{"formula": "Sr2MgReO6 (I4/m, at about 6 K, by resonant x-ray diffraction, on a single crystal)", "source": "experimental", "direction of the moments": "in the basal plane"}
{"formula": "PrFe4As12 (Im-3, in low fields and along [111] in higher ones, at 2 K, from magnetisation curves, on a single crystal)", "source": "experimental", "direction of the moments": "along [100]"}